{"formula": "rhombohedral Lu₃Ga₂Al₂N₇", "sg": "#160", "xc": "HSE", "volume per atom [Å^3/atom]": 10.8}
{"formula": "cubic PdIn", "sg": "#221", "case": "biaxially strained by +2% in the (111) plane", "xc": "TM", "volume per atom [Å^3/atom]": 17.6}
{"formula": "monoclinic Cd₃Ga₃As₃SeS₂", "sg": "#8", "xc": "PBE0", "volume per atom [Å^3/atom]": 24.5}
{"formula": "tetragonal Fr₂ZnF₄", "sg": "#139", "xc": "r²SCAN", "volume per atom [Å^3/atom]": 20.0}
{"formula": "orthorhombic Rb₂CrI₂Cl₂", "sg": "#64", "xc": "r²SCAN+U+rVV10", "volume per atom [Å^3/atom]": 33.4}
{"formula": "Ti₂Ga₀.₂₅Ge₀.₇₅C", "sg": "#194", "case": "random alloy", "xc": "r²SCAN", "volume per atom [Å^3/atom]": 13.4}
{"formula": "rhombohedral Ni₃InSnSe₂", "sg": "#166", "xc": "r²SCAN", "volume per atom [Å^3/atom]": 17.1}
{"formula": "wolframite-type MgMoO₄", "xc": "r²SCAN", "volume per atom [Å^3/atom]": 10.9, "observed": "MgMoO4 (C2/m): volume = 13.23 Å³/atom (293 K, diffraction)"}
{"formula": "orthorhombic CsNa₂Bi", "sg": "#59", "case": "under an applied pressure of 3 GPa", "xc": "HSE", "volume per atom [Å^3/atom]": 30.3}
{"formula": "NbMnAl2", "sg": "Imm2", "xc": "DFT-LDA", "volume per atom [Å^3/atom]": 13.7}
{"formula": "monoclinic Na₂Li₂RhO₄", "sg": "#12", "xc": "r²SCAN", "volume per atom [Å^3/atom]": 11.0}
{"formula": "tetragonal ScSbN", "sg": "#129", "xc": "r²SCAN+rVV10", "volume per atom [Å^3/atom]": 18.9}
{"formula": "V3Ru", "sg": "Immm", "xc": "GGA-PBEsol", "volume per atom [Å^3/atom]": 12.9}
{"formula": "orthorhombic SrMg₄Cu", "sg": "#51", "xc": "r²SCAN", "volume per atom [Å^3/atom]": 24.7}
{"formula": "rhombohedral Pt₃In₂Se₂", "sg": "#166", "xc": "r²SCAN", "volume per atom [Å^3/atom]": 20.0}
{"formula": "orthorhombic Mg₅Tl₂", "sg": "#72", "xc": "r²SCAN", "volume per atom [Å^3/atom]": 22.9}